DFT results

PbFCl-type PrOCl, (0 0 1)-oriented surface by r²SCAN+rVV10 (remark: 4f levels left out) → surface ionization energy 7.42 eV
SnPdBa in P213 by SevenNet-0 (machine-learned potential) → volume 31.4 Å³ per atom
Ca2BN2Cl in Pnma by r²SCAN shifted to the HSE06 gap → refractive index at long wavelengths 1.88, electronic permittivity 3.53, refractive index at 589 nm 1.92, birefringence at long wavelengths 0.153, birefringence at 589 nm 0.172, Abbe number 30
Pd2Au3Ni3 in C222 by HISS → volume 15.1 Å³ per atom
PtAlGe in F-43m by HSE06 hybrid DFT → elastic constant C44 41.41 GPa, Poisson's ratio (Hill average) 0.387, longitudinal speed of sound in a polycrystal 4.350 km/s, transverse speed of sound in a polycrystal 1.867 km/s, elastic Debye temperature 242.9 K
In0.8125Al0.0625Ga0.125P/In0.75Ga0.25As0.875P0.125 (substrate: InP(001)) by HSE06 + SOC → electron barrier from the first layer into the second -0.465 eV, hole barrier from the first layer into the second -0.418 eV, theoretical first layer's gap 1.448 eV, theoretical second layer's gap 0.565 eV
U2O2Te in I4/mmm by r2SCAN meta-GGA → energy of formation -2.69 eV per atom
MnScO3 in P63cm by r²SCAN+U → thermal expansion at 300 K (a) 7.9 ppm/K, thermal expansion at 300 K (b) 7.9 ppm/K, thermal expansion at 300 K (c) 6.1 ppm/K
Ru, uniaxial [0001] strain of +1.5% by MACE-MPA-0 (machine-learned potential) → lowest optical phonon at the zone centre (negative if imaginary) 172.6 cm⁻¹
C7H6AuCl3N2 in Cc by r²SCAN+rVV10 → nearest neighbours (N–H) 1.03 Å, nearest neighbours (C–H) 1.08 Å, nearest neighbours (C–N) 1.16 Å, nearest neighbours (C–C) 1.38 Å, nearest neighbours (Au–N) 2.09 Å, nearest neighbours (Au–Cl) 2.29 Å
IrCu2Cl8 in P-1 by r²SCAN+rVV10 → energy of formation -0.72 eV per atom
Cr4InAgS8 in F-43m by r2SCAN meta-GGA → shear modulus 34.9 GPa, Young's modulus 92.5 GPa, Poisson ratio 0.33, density 4.24 g/cm³, hydrostatic bulk modulus 88.3 GPa, universal anisotropy index 0.45
Al8HfSc3 in Cm, Hf_Al⁰ center (site 2 of 4), 36-atom supercell, elemental reference states by MS-PBEl (remark: doubtful: it includes the strain energy of another functional's geometry) → defect formation energy 1.80 eV
PbZrO3 in P21/c, at 600 K by r2SCAN meta-GGA → frequency below which heat is carried in 100 nm grains (50%) 44 cm-1, frequency below which heat is carried in 100 nm grains (90%) 300 cm-1
CePbLi2Cl8 in P-1 by r²SCAN+rVV10 → hole mass (along c) 2.0 m_e, hole mass (at 8° from a) 8.9 m_e, hole mass (at 8° from the normal to the ac plane) 10 m_e
cubic ScPd3(100)/tetragonal LaCuOSe(102) Schottky contact by r²SCAN+rVV10 with HSE06 band edges (remark: this method failed a lab check: a barrier's change between two metals on one substrate) → electron barrier 1.29 eV, hole barrier 1.33 eV
Ga2Ag4La in Cmmm, (1 3 0)-oriented surface by DFT (PBEsol) → work function 3.98 eV
Al4BaS7 in Pmn21, at 600 kelvin by r2SCAN meta-GGA → lattice thermal conductivity 0.75 W/(m K), isotopically pure lattice thermal conductivity 0.75 W/(m K), lattice thermal conductivity in 100 nm grains 0.73 W/(m K), lattice thermal diffusivity 0.43 mm²/s, isochoric heat capacity 1.72 MJ/(m³ K), heat capacity weighted anharmonic linewidth percent of frequency 6.1
In3AuNi2Y3 in P-62m by r2SCAN meta-GGA → states at the Fermi level per eV per atom of its element (Y 4d) 0.69, states at the Fermi level per eV per atom of its element (Ni 3d) 0.41, states at the Fermi level per eV per atom of its element (Au 5d) 0.059, states at the Fermi level per eV per atom of its element (In 5s) 0.022, states at the Fermi level per eV per atom of its element (In 5p) 0.51
La2RhBi4 in P-4m2, (101) surface, ending in half a plane of Bi over Bi and La by r²SCAN+rVV10 → work function 3.99 eV
Al4SiC4 in P63mc by r²SCAN+rVV10 → density 3.04 g/cm³, energy above competing phases 51 meV/atom, cohesive energy 5.82 eV/atom [observed: density = 3.03 g/cm³ (hexagonal)]
Sn3PS4F3 in R3 by r2SCAN meta-GGA → hole mass (in the ab plane) 2.2 m_e, hole mass (along c) 1.1 m_e
MgK2GeS4 in I-42m by r2SCAN meta-GGA (remark: doubtful) → hole mass (harmonic mean over directions) 1.500 m_e
SiC in Pbca by HSE06 hybrid DFT → volume 10.7 Å³ per atom [observed: SiC (R3m): volume = 10.35 Å³/atom (diffraction)]